At the DFT (r2SCAN) level, TiRh4Pt4 (Cm) shows a states at the Fermi level per eV per atom of its element (Ti 3d) of 0.37, a states at the Fermi level per eV per atom of its element (Rh 4d) of 1.26 and a states at the Fermi level per eV per atom of its element (Pt 5d) of 0.81.
At the M08-HX level, Zn₂SbN₃ (Cmc2₁, orthorhombic) (fixed Zn₂PN₃ cell) shows a calculated band gap of 5.56 eV. As measured, Zn2SbN3 (alloy, P63mc) has a band gap of 1.55 eV (film, 4.25 K, near-band-edge photoluminescence).
According to DFT (r2SCAN), MgPtCu2 (I-4m2) has an interband ε2 (3 eV) of 8.9 and an interband ε2 (5 eV) of 5.8.
According to r2SCAN+rVV10, Sr2HfS4 (Pbca) has a volume of 25.6 Å³ per atom.
At the DFT (r2SCAN) level, Mg3Ag2Zn3 (Pmmm) shows a colour CIELAB (L*) of 92, a colour CIELAB (a*) of -1, a colour CIELAB (b*) of 0.00 and a colour CIELAB (C*) of 1.
At the DFT (r2SCAN) level, CaAl2SiO6 (Cc) (remark: signs depend on the cell's orientation) shows a piezoelectric strain coefficient (d11) of -1.2 pC/N, a piezoelectric strain coefficient (d12) of -1.6 pC/N, a piezoelectric strain coefficient (d13) of 0.6 pC/N, a piezoelectric strain coefficient (d15) of 2.5 pC/N, a piezoelectric strain coefficient (d24) of 0.6 pC/N and a piezoelectric strain coefficient (d26) of -0.9 pC/N.
According to r2SCAN+SOC, positive charge carriers (holes) in barium silver phosphide BaAgP (P6₃/mmc, hexagonal) (remark: The undoped crystal's own electrons and holes change the coefficient by 10 μV/K or more up to 10¹⁸ per cm³ at 600 K and up to 10¹⁹ at 900 K, and the second set's often at heavier doping and lower temperature too. Those values hang on the gap, and on giving electrons and holes the same relaxation time. r2SCAN usually makes a gap too narrow. HSE06 gives these bands a gap of 0.74 eV) has a highest power factor over relaxation time (300 K) of 5.4 ×10¹⁰ W/(m K² s), a highest power factor over relaxation time (600 K) of 15 ×10¹⁰ W/(m K² s) and a highest power factor over relaxation time (900 K) of 25 ×10¹⁰ W/(m K² s).
At the DFT (r2SCAN) level, the Ca-Au compound CaAu₅ (F4̄3m, cubic) shows an elastic constant (C11) of 142 GPa, an elastic constant (C12) of 99.8 GPa and an elastic constant (C44) of 36.4 GPa.
According to hybrid DFT (HSE06), a C vacancy in 15R-SiC (position 3a, x/a = 0, y/b = 0, z/c = 0.32) has a transition level above valence band (+2/+1) of 1.64 eV, a transition level below conduction band (+2/+1) of 1.21 eV, a transition level below conduction band (+1/0) of 1.12 eV, a transition level above valence band (0/-1) of 2.84 eV and a transition level below conduction band (0/-1) of 0.01 eV.
According to DFT (r2SCAN), the titanium vanadium germanide Ti₃V₂Ge₃ (P6₃/mcm, hexagonal) has a mean energy of a set of vacancies of 2.37 eV.
According to r2SCAN+SOC, the Rb-In-Pb compound Rb₅InPb₈ (R3̄m, rhombohedral) (remark: The undoped crystal's own electrons and holes change the coefficient by 10 μV/K or more up to 10¹⁹ per cm³ at 600 K and up to 10²⁰ at 900 K, and the second set's often at heavier doping and lower temperature too. Those values hang on the gap, and on giving electrons and holes the same relaxation time. r2SCAN usually makes a gap too narrow. HSE06 gives these bands a gap of 0.50 eV) has a undoped carriers of each sign (300 K) of 1.9e+16 per cm³, a undoped carriers of each sign (600 K) of 3.2e+18 per cm³ and a undoped carriers of each sign (900 K) of 2.3e+19 per cm³.
At the r2SCAN+rVV10 with HSE06 band edges level, Nb₄AlC₃ (0001) (P6₃/mmc) on RhF₃ (011̄2) (R3̄c) (remark: this method failed a lab check: a barrier's change between two metals on one substrate) shows an electron barrier of 1.62 eV and a hole barrier of 1.59 eV.
According to HSE12s, LaIrSbO₆ (P312, trigonal) (-4.5% (0001) biaxial strain) has a largest spin moment on one atom of 0.682 μB.
At the hybrid DFT (HSE06) level, InGa₂AsSb₂ (P3m1, trigonal) (-3% (101̄0) biaxial strain) shows a lowest optical phonon at the zone centre (negative if imaginary) of 33.33 cm⁻¹.
According to r2SCAN+rVV10, Ag3Te2 (P-421m) has a states at the Fermi level of 0.74 per eV per atom.
At the DFT (r2SCAN) level, a Zr₆ON(101̄1) slab (R3̄, rhombohedral) (terminated by Zr over Zr, Zr and N) shows a work function of 3.17 eV.